Simulation summary

Formula & Space group & Method & Result & measured \\
\hline
wurtzite zinc selenide & No. 186 & PBE & atomic volume 23.5 Å³ per atom & volume = 22.39 Å³/atom (diffraction) \\
Tc2OsC & P-3m1 & r2SCAN & enthalpy of formation -0.06 eV/atom & - \\